Calculated properties

When a small electron polaron in ScGa7N8 [Cm, No. 8] is calculated with r2SCAN meta-GGA (remark: no self-trapped carrier was found), the trapping energy is 0.00 eV.

We ran PET-OMat-S (machine-learned potential) on Hf2V3Cu [R-3m, No. 166] and found that its volume is 16.0 Å³/atom.

We ran evGW0@r²SCAN on GaAl4N5 [I4/m] (+0.5% uniaxial strain along [001]) and found that its calculated smallest direct gap is 5.701 eV.

When Li on Mg's site in Mg3ZnTe4 [P-43m] is calculated with r²SCAN+rVV10 with HSE06 band edges (remark: further charges may be stable), the emission width at 300 K (electron capture at charge 0) is 0.35 eV.

When NaLi2Ti3H3F18 [P1, No. 1] is calculated with r2SCAN meta-GGA, the shear modulus is 14 GPa and the Young's modulus is 30 GPa.

We ran r²SCAN+rVV10 on the 121Sb Mössbauer spectrum of TlSbCl6 [C2/c] and found that its isomer shift against InSb (Sb) is 4.64 mm/s, its quadrupole coupling (Sb) is -0.55 mm/s, its field gradient Vzz (Sb) is 1.25 ×10²¹ V/m² and its field gradient's asymmetry (Sb) is 0.13.

We ran HSE06 hybrid DFT on the neutral point defect Va_La (site 1 of 2) in La3Pt4Ge2 [C2/m, No. 12] (27-atom cell, from the pure elements) (remark: doubtful: it includes the strain energy of another functional's geometry) and found that its formation energy is 4.79 eV.

When Mg5Ag6 [Immm, No. 71] is calculated with r2SCAN meta-GGA, the width of hyperbolic range is 0.00 eV and the mean interband ε2 from 800 to 2500 nm is 45.

When a FeSn/GaAs(110) Schottky junction is calculated with r²SCAN with HSE06 band edges (remark: this method failed its lab check), the electron barrier is 0.56 eV and the hole barrier is 0.67 eV.

When CsTlRuBr6 [P312, No. 149] is calculated with r²SCAN+rVV10, the energy above hull is 103 meV/atom, the cohesive energy is 2.92 eV/atom, the density is 4.54 g/cm³ and the formation energy with spin-orbit coupling is -0.833 eV/atom.

When a Rh3Nb electrode on a-HfO2 is calculated with r²SCAN with HSE06 band edges (remark: a learned potential made the glass; doubtful), the hole barrier is 3.475 eV.

We ran r2SCAN meta-GGA on a (010)-oriented surface of InSn3Bi [P21/m, No. 11] (6.0 Å film) and found that its work function is 3.96 eV.

We ran HSE06+D3 on α-nitrogen (N) (remark: doubtful: the pseudopotential, basis or grid may have caused an error) and found that its lattice constant a is 5.546 Å and its density is 1.091 g/cm³. Experiment gives N (Pa-3) a = 5.644 Å (α, cubic, 4.2 K) and a density of 1.026 g/cm³ (solid, solid at low temperature).

We ran r²SCAN+rVV10 shifted to the HSE06 gap on Mg4Te3Se [R3m, No. 160] and found that its refractive index at long wavelengths is 2.24, its electronic permittivity is 5.01, its refractive index at 589 nm is 2.36, its birefringence at long wavelengths is 0.007, its birefringence at 589 nm is 0.011 and its Abbe number is 13.

We ran r2SCAN meta-GGA on RuSbAs [Pmn21] and found that its electron density of states mass is 1.4 m_e, its effective density of conduction states at 300 K is 4.2e+19 per cm³, its distance to the next conduction band is 0.47 eV, its hole mass is 0.85 m_e, its hole density of states mass is 2.0 m_e and its effective density of valence states at 300 K is 7.3e+19 per cm³.

We ran r2SCAN meta-GGA on MoPd4Ag [Pmmm, No. 47] (remark: metallic, and in good metals electrons carry most of the heat) and found that its bulk over shear modulus is 2.54, its longitudinal sound speed is 4.96 km/s, its transverse sound speed is 2.52 km/s, its mean sound speed is 2.83 km/s, its Debye temperature is 339 K and its minimum lattice thermal conductivity is 0.91 W/(m K).

When C9H6FNO3Se [P-1, No. 2] is calculated with rVV10, the bulk modulus is 15 GPa.

We ran HSE06 hybrid DFT on CdCr2PaO8 [I-4m2] and found that its sizes of the largest moments within atomic spheres (Cr) is 1.51 μB.

We ran r2SCAN meta-GGA on Li6LaPd2 [P4/mmm, No. 123] and found that its formation energy is -0.31 eV/atom.

When holes in CaMgSi [Pnma] is calculated with HSE06+SOC, the highest power factor over relaxation time (with a coefficient of at least 100 microvolt per K, 300 K) is 3.1 ×10¹⁰ W/(m K² s).

We ran r²SCAN with HSE06 band edges on the point defect Ti_Nb in gallium orthoniobate [C2/m, No. 12] and found that its zero phonon line (electron capture at charge 0) is 3.82 eV, its relaxation energy (electron capture at charge 0) is 1.31 eV, its mean phonon energy (electron capture at charge 0) is 61 meV, its lower bound on the Huang Rhys factor (electron capture at charge 0) is 21.5, its classical barrier to nonradiative capture (electron capture at charge 0) is 1.21 eV and its emission peak if radiative (electron capture at charge 0) is 2.51 eV.

When FeCo3Ge [Cmcm] is calculated with r2SCAN meta-GGA, the states at the Fermi level is 0.52 per eV per atom.

We ran r²SCAN+SOC on hafnium(IV) sulfide [R-3m, No. 166] (remark: The undoped crystal's own electrons and holes change the coefficient by 10 μV/K or more up to 10¹⁸ per cm³ at 900 K, and the second set's often at heavier doping and lower temperature too. Those values hang on the gap, and on giving electrons and holes the same relaxation time. r2SCAN usually makes a gap too narrow. HSE06 gives these bands a gap of 1.75 eV) and found that its undoped conductivity over relaxation time (600 K) is 7.8e-05 ×10¹⁸ per Ω m s and its undoped conductivity over relaxation time (900 K) is 0.0082 ×10¹⁸ per Ω m s.

We ran HISS+SOC on a (10-10)-oriented slab of MgScCu2 (about 11 Å thick (on the ordered crystal's own axes)) and found that its calculated band gap is 0.00 eV.

We ran r2SCAN meta-GGA on Au2Al [Pnma, No. 62] and found that its volume is 16.6 Å³/atom.

When Cd3Zn2Te5 [R3m, No. 160] (+3% uniaxial strain along [11-20]) is calculated with HSEsol, the calculated band gap is 1.51 eV. Experiment gives Zn0.40Cd0.60Te (alloy, F-43m) a band gap of 1.84 eV (film, 4.5 K, exciton photoluminescence plus binding energy).

We ran r2SCAN meta-GGA on LaY2 [P-3m1, No. 164] and found that its nearest neighbours (Y–Y) is 3.64 Å and its nearest neighbours (La–La) is 3.66 Å.

When Zn substituting for Ga in Ca4Ag2InGa [R-3m] (1 in 4) is calculated with optPBE-vdW, the density of states within about 0.4 eV of the Fermi level is 0.662 states/eV per atom.

When americium diiodide [P21/c, No. 14] is calculated with r²SCAN+rVV10, the effective density of valence states at 300 K is 9.4e+20 per cm³, the distance to the next valence band of its spin is 0.00 eV and the distance to the valence top of the other spin is 2.36 eV.

When Y10In3Te3 [P-62m, No. 189] is calculated with r2SCAN meta-GGA, the formation energy is -0.86 eV/atom.

When V2Pd2N [R-3m, No. 166] is calculated with r2SCAN meta-GGA, the largest atomic moment is 0.60 μB, the magnetisation is 0.00 T, the size of the spin polarisation at Fermi level is 0.00 % and the lead of parallel spins over the best other order is -5 meV per magnetic atom.

We ran r2SCAN meta-GGA on aragonite calcium carbonate and found that its electron Frohlich coupling is 4.27, its electron polaron binding is 247 meV, its electron polaron mass is 3.0 m_e, its hole Frohlich coupling is 6.19 and its mean longitudinal polar phonon is 54 meV.